Formula; Symmetry; Case; observed; Functional; Remark; Result
(001)-oriented Sr3In4Pb surface; Cmcm; top layer a half-occupied layer of SrPb, then Sr; -; DFT (r2SCAN); -; "outward relaxation of surface Sr atoms relative to the slab center -0.05 Å; outward relaxation of surface Pb atoms relative to the slab center -0.11 Å"
CaY2HfN4; P2/m; -; -; DFT (r2SCAN); -; "reflectance (λ = 450 nm) 25 %; reflectance (λ = 550 nm) 27 %; reflectance (λ = 633 nm) 29 %; reflectance (λ = 650 nm) 29 %"
SiGe5Sb8; Cc; -; -; vdW-DF2; doubtful: it includes the strain energy of another functional's geometry; E_form 0.27 eV atom⁻¹
Ag2MnGaSe4; I-4; -; -; r²SCAN+rVV10; -; "elastic stiffness constant C11 67.1 GPa; elastic stiffness constant C12 57.5 GPa; elastic stiffness constant C13 53.4 GPa; elastic stiffness constant C33 64.6 GPa; elastic stiffness constant C44 12.5 GPa; elastic stiffness constant C66 17.7 GPa"
Fe2TiIn; P4/mmm; -; -; DFT (r2SCAN); -; "interband contribution to ε_2 at 0.5 eV 59; interband contribution to ε_2 at 0.75 eV 31; interband contribution to ε_2 at 1 eV 30; interband contribution to ε_2 at 1.25 eV 27; interband contribution to ε_2 at 1.5 eV 25; interband contribution to ε_2 at 2 eV 15"
CaIn2O4; Fd-3m; -; -; DFT (LDA); -; B_0 140 GPa
CuZn (110)/Ti-terminated Ti2GaC (0001) (211 MAX type) interface; -; -; -; r²SCAN+rVV10; -; "reversible work per unit area to separate the interface into two free surfaces 4.01 J m⁻²; effective work of adhesion min(W_sep, 2γ_metal) 3.23 J m⁻²; contact angle θ 0 °; interface spacing 2.21 Å"
Pd(111) on CaF2(110) (fluorite structure); -; -; -; r²SCAN+rVV10; this method failed a lab check: a work of adhesion's change between two substrates; "reversible work per unit area to separate the interface into two free surfaces 0.62 J m⁻²; effective work of adhesion min(W_sep, 2γ_metal) 0.62 J m⁻²; contact angle θ 132 °"
LaZnSi; I4_1md; -; -; N12; -; E_form -0.70 eV atom⁻¹
TmFePt6; P4/mmm; -; -; DFT (r2SCAN); -; "shear modulus μ 86 GPa; Young's modulus E 229 GPa"
Fe8Pt3Ni; Pmmm; Va_Fe^0 (site 4 of 5), supercell size: 48 atoms; -; r²SCAN+rVV10; -; "N(E) within ~0.4 eV of E_F 0.666 states/eV per atom; DOS spin polarization near E_F -64.69 %; total magnetic moment per cell 101.3 μB; maximum local spin moment 3.231 μB"
NbReS4; P-1; sheet, 1-layer slab; NbReS4 (alloy, P-6m2): optical gap = 1.03 eV (1 layer, FTIR absorption onset); HSE06+D3(BJ); doubtful; theoretical band gap E_g 0.62 eV
SnCl4; P2_1/c; -; -; r²SCAN+rVV10; -; E_form -1.18 eV atom⁻¹
NbSi2O6; P-31m; -; -; PBEsol+SOC; -; N(E) within ~0.2 eV of E_F 0.580 states/eV per atom
amorphous Sb25Ag7Se68; -; -; -; r²SCAN+rVV10; a learned potential made the glass; "harmonic c_V at 500 K 0.269 J/(g K); harmonic c_V at 600 K 0.270 J/(g K)"
Ti3ZnGa2; P4/mmm; -; -; DFT (r2SCAN); -; "first-neighbor distance r(Ti–Ga) 2.79 Å; first-neighbor distance r(Ti–Zn) 2.79 Å"
CsGaSe3; P2_1/c; Sb_Se, Wyckoff position 4e at (0.05, 0.68, 0.86); -; hybrid DFT (HSE06); further charges may be stable; "transition level (+1/-1) above E_v 0.97 eV; transition level (+1/-1) below E_c 1.76 eV"
cubic InP (110)/tetragonal InGaAs2 (100) [zincblende (110)] junction; -; -; -; hybrid DFT (HSE06); not checked against measurements; "E_v(film) - E_v(substrate) -0.48 eV; E_c(film) - E_c(substrate) 0.32 eV"
YPt3Sn; I4mm; -; -; DFT (r2SCAN); -; "unscreened Drude plasma energy 4.09 eV; lowest of the three principal unscreened plasma energies 3.89 eV; lowest volume plasmon energy E_p 12.49 eV; solar absorptivity of the opaque material 43 %; daylight transmittance of a 10 nm film 21 %; energy width ΔE of the hyperbolic window 0.00 eV"
Dy3Pd2Ga9; Immm; -; -; DFT (r2SCAN); -; electronic density of states at the Fermi level N(E_F) 0.17 per eV per atom
PSeS3; P2_1/c; -; -; hybrid DFT (HSE06); -; theoretical band gap energy E_g of the free-standing monolayer 2.82 eV
1L-PtSe2 on a Rh (111) electrode; -; -; -; r²SCAN+rVV10; -; "unrelaxed work of separation W_sep 1.90 J m⁻²; interface distance d 2.21 Å; WF of the contact 5.22 eV; vacuum level shift on adding the 2D layer -0.115 eV"
K2AuCuSe2; C2/m; (010) in-plane biaxial strain of -1.5%; -; hybrid DFT (HSE06); -; theoretical band gap E_g 2.27 eV
IrF5; C2/c; -; -; hybrid DFT (HSE06); -; theoretical band gap E_g 1.81 eV
Ti5Si3C; P6_3/mcm; -; -; DFT (r2SCAN); -; "interband contribution to ε_2 at 0.5 eV 52; interband contribution to ε_2 at 0.75 eV 27; interband contribution to ε_2 at 1 eV 24; interband contribution to ε_2 at 1.25 eV 23; interband contribution to ε_2 at 1.5 eV 23; interband contribution to ε_2 at 2 eV 21"
film of trigonal ZrTe2 (0001) on orthorhombic YGe3 (001); -; -; -; r²SCAN+rVV10; -; "work per unit area to separate the interface into two free surfaces 0.710 J m⁻²; closest atomic contact across the interface 2.82 Å; V_CPD 0.920 eV"
CuAu6Zn2; P42/mnm; -; -; DFT (r2SCAN); -; average imaginary part of the interband relative permittivity (800–2500 nm) 27
Cu3Au-type VIr3; -; -; -; PET-OMAD-S (machine-learned potential); -; "longitudinal wave velocity of the polycrystalline aggregate 5.641 km/s; polycrystalline transverse sound velocity 3.341 km/s; Debye temperature derived from elastic moduli 461.1 K"
(010)-oriented SrCaYRuO6 surface; Pc; top layer O, then O and Ca, from the bulk band edges; -; hybrid DFT (HSE06); -; surface electron affinity (EA) 4.02 eV
Sr2CaPd3Sb4; P-4m2; -; -; r²SCAN+rVV10; -; "V_zz at the Sr nucleus 3.15 ×10²¹ V/m²; quadrupole asymmetry parameter for strontium 0.21; Sr NQCC (absolute value) 23.3 MHz; highest-frequency Sr NQR line 3.86 MHz; V_zz at the Ca nucleus -0.24 ×10²¹ V/m²; quadrupole asymmetry parameter for calcium 0.00"
Y2C3N6; C2/m; (001) in-plane biaxial strain of -4.5%; -; hybrid DFT (HSE06); -; theoretical band gap E_g 3.38 eV
Cu2FeF9; P-3m1; -; -; r²SCAN+U and HSE06; -; "band center of the strongest IR absorption 559 cm-1; IR intensity of the most intense mode 3300 km/mol; total IR intensity 6116 km/mol; highest polar LO phonon frequency 686 cm-1"